Compound  Symmetry  Case  Functional  Remark  Result  expt.
MgScAu4Al2  R-3m, no. 166  neutral vacancy on the gold sublattice (next to 4 Al, 6 Au, 1 Mg and 3 Sc), 32-atom cell  r2SCAN  -  mean density of states in a window of roughly ±0.4 eV centred on EF 0.356 states/eV per atom  -
Hf4PdCuP2  Pm, no. 6  -  r2SCAN  -  principal component of the electric field gradient at the copper site -3.37 ×10²¹ V/m²; Cu quadrupolar asymmetry parameter ηQ 0.87; unsigned quadrupole coupling constant (QCC) of Cu 17.9 MHz; highest ν_NQR(Cu) 10.0 MHz  -
BaAs3  C2/m, no. 12  +0.8% biaxial strain in the (001) plane  PBEsol  -  lowest q = 0 optical phonon frequency ν_opt (minus sign if imaginary) 44.49 1/cm  -
(100) IrBi2 surface  P2_1/c, no. 14  Bi termination above Ir  r2SCAN+rVV10  -  E_vac − EF 4.49 eV  -
C10H16N2O2  P-1  at 1 GPa  BEEF-vdW  -  mean atomic volume 8.4 A^3/atom  C10H16N2O2 (P-1) at ambient pressure: volume = 8.25 Å³/atom (150 K, diffraction)
Co2Ta9Se6  P-62m, no. 189  -  r2SCAN  -  principal component of the electric field gradient at the cobalt site 0.52 ×10²¹ V/m²; Co quadrupolar asymmetry parameter ηQ 0.00; unsigned quadrupole coupling constant (QCC) of Co 5.24 MHz; highest ν_NQR(Co) 1.12 MHz  -
a-Ge0.6Mg0.4O1.37N0.15/gallium nitride interface  -  -  r2SCAN with hybrid band edges  a learned potential made the glass; this method failed a lab check: barrier for electrons  Ec(Ge0.6Mg0.4O1.37N0.15) - Ec(GaN) 1.025 eV  -
Ti3GaC2 MAX phase  -  element: Ga  r2SCAN, harmonic  -  RMS displacement of Ga along one axis at 298 K (r2SCAN) 0.094 Å  -
C24H16S2  P2_1/c, no. 14  at 0.5 GPa  HSE06+D3  -  unit cell dimension a 6.006 Å; lattice parameter b 7.395 Å; unit cell dimension c 18.49 Å; ρ 1.530 g/cm³; nearest-neighbor distance averaged over all atoms 1.201 Å; smallest first-neighbour distance of carbon 1.083 Å  C24H16S2 (P21/c): a = 6.148, b = 7.535 Å (single crystal, 293 K, single-crystal X-ray diffraction, on the paper's own axes)
WMoSeS3  P3m1, no. 156  at 600 K  r2SCAN+rVV10  -  lattice thermal conductivity (kL) 36 W m⁻¹ K⁻¹; lattice thermal conductivity κ_pure of isotopically pure material 39 W m⁻¹ K⁻¹; phonon thermal conductivity κph in grains of size 100 nm 18 W m⁻¹ K⁻¹; lattice component of thermal diffusivity 17 mm²/s; constant-volume heat capacity 2.13 MJ/(m³ K); heat-capacity-weighted mean anharmonic linewidth relative to frequency (%) 0.44  -
PbSe  Cm  -  r2SCAN+rVV10  -  average phonon frequency of the Pb atoms 64 1/cm; average phonon frequency of the Se atoms 116 1/cm  -
BaLaBiNiO6  P1, no. 1  -  r2SCAN+U  -  enthalpy of formation -2.25 eV atom⁻¹  -
melt-quenched amorphous Si–H (72 at.% Si and 28 at.% H, density 2.260 g/cm³)  -  -  r2SCAN+rVV10  a learned potential made the glass  calculated pressure 5.7 GPa  -
cubic SrTiO3  Pm-3m, no. 221  fluorine replacing oxygen  HSE06  further charges may be stable; The perfect crystal gains by a distortion that a defect or a carrier set off in another calculation, so it is probably unstable at 0 K, and these numbers are for the undistorted form  (0/1+) defect level above the top of the valence band 3.34 eV; donor ionization energy (0/1+) 0.00 eV  -
YbAg  Pnma, no. 62  -  r2SCAN  -  principal component of the electric field gradient at the silver site 5.02 ×10²¹ V/m²; Ag quadrupolar asymmetry parameter ηQ 0.71  -
La2ThS5  Pnma, no. 62  -  r2SCAN  -  bulk modulus K 72 GPa  -
MgCr2SnO6  R3  -  HISS  -  net spin moment 0.60 μ_B/atom  -
(001) Hf2Ta2NbC5 surface  I4/mmm, no. 139  11.2 Å film  PBEsol+DMFT  -  long-time d-shell moment in the paramagnet (maximum over sites) 0.067 μ_B; instantaneous d-shell moment (maximum over sites) 1.656 μ_B; mass enhancement factor 1.016  -
HfRh2Zn  P4/mmm, no. 123  -  r2SCAN  -  first-neighbor distance r(Hf–Rh) 2.70 Å; first-neighbor distance r(Rh–Zn) 2.70 Å  -
Ca4Al2Ge2AsP  Pm, no. 6  on the lattice of Sr4Al2Ge2AsP  PBEsol  -  median energy of optical excitations 2.156 eV  -
(010) BaV2O6 surface  P2_1/c, no. 14  5.3 Å film  PBEsol  -  surface ionization potential (IP) 6.43 eV  -
MgZn2S3  Imm2  Eu on Zn's site  r2SCAN with HSE06 band edges  -  number of unpaired spins in charge state +1 6; number of unpaired spins in charge state 0 7  -
NdMn4Al8  I4/mmm, no. 139  -  r2SCAN  -  rms electron velocity at the Fermi level 3.46 10⁵ m/s  -
Ge2TeSe  R3m, no. 160  positive charge carriers (holes)  HSE06 with spin–orbit coupling  -  thermopower at 300 K for a doping level of 1e+18 cm⁻³ 427 μV/K; thermopower at 300 K for a doping level of 1e+19 cm⁻³ 234 μV/K; thermopower at 300 K for a doping level of 1e+20 cm⁻³ 63 μV/K  -